compound; symmetry; case; functional; volume [Å³/atom]; measured
tantalum digermanide; Pnma; +1.5% [100] uniaxial strain; PET-OMAD-S (machine-learned potential); 16.7; unstrained TaGe2 (P6222): volume = 15.79 Å³/atom (diffraction)
Pd5AuP; P4/mmm; -; PET-MAD-S 1.6 (machine-learned potential); 15.4; -
ScRhZnGa; F-43m; -; r²SCAN; 15.1; -
Sr2ZnGe2; C2/m; -; r²SCAN; 25.2; -
LaSn2Bi2; Cmcm; -; r²SCAN+rVV10; 29.5; -
YSc6Te8; Fm-3m; -; r²SCAN+rVV10; 26.8; -
Ag12In3Bi; Im-3m; -; GGA-PBEsol; 18.2; -
CuAsO2; P-1; -; r²SCAN+rVV10; 13.6; -
Hg3S2Se; P63mc; +1% isotropic strain within the (0001) plane; GGA-PBEsol; 27.0; -
C18H16O2; P21/c; -; r²SCAN+rVV10; 8.7; -
Ti2Ir2Co2CdGa; P-4m2; -; rVV10; 14.6; -
KGd2CuSe4; Cmcm; -; r²SCAN; 26.2; -
CaCuGeH; P4/nmm; -; MACE-MPA-0 (machine-learned potential); 16.0; -
Ga5P3Se3; Pmm2; -; r²SCAN+rVV10; 22.1; -
Rb4HfSe4; I-42m; +2.25% isotropic strain within the (001) plane; r²SCAN; 51.3; -
dimercury diiodide; I4/mmm; -; r²SCAN+D3(BJ); 35.8; volume = 34.92 Å³/atom (150 K, diffraction)